Computed values

Compound; Space group; System; Method; Remark; Cell volume per atom [Å^3/atom]; expt.
SrPtIn2; No. 63; -; r²SCAN; -; 25; -
Sr5Si3; No. 140; -; r²SCAN; -; 32; volume 32.17 Å³/atom (298 K, diffraction)
trirutile CuTa2O6; -; uniaxial [110] strain of -3%; r²SCAN; -; 11; -
Pt4Pd4Zn; I4/mmm; -; PBEsol; -; 15; -
Sr3As4; Fdd2; -; r2SCAN+rVV10; -; 28; volume 28.30 Å³/atom (diffraction)
Hf2SnGeO8; No. 21; -; r²SCAN; -; 13; -
Bi2Te2Se0.467S0.533; No. 166; random substitutional alloy; r2SCAN+rVV10; -; 32; -
Nb2Mo4Ge3C3; C2/c; -; r²SCAN; -; 14; -
GeSiS2Se2; No. 5; -; LDA; -; 23; -
TaPd2; No. 63; -; r²SCAN; doubtful; 16; TaPd2 (Immm): volume 15.36 Å³/atom (diffraction)
Sr3P4; No. 43; -; r2SCAN+rVV10; -; 26; volume 25.90 Å³/atom (diffraction)
Y2MoO6; P2/c; -; r²SCAN; -; 12; Y2MoO6 (C2/c): volume 12.70 Å³/atom (diffraction)
Li2Tl2US4; C2/m; -; r²SCAN; -; 24; -
VMo2NbO8; P2/m; -0.5% biaxial strain in the (100) plane; PBEsol; -; 11; -
MgPdAu; No. 194; -; r²SCAN; -; 16; -
Ti8VCo; No. 83; -; r²SCAN; -; 16; -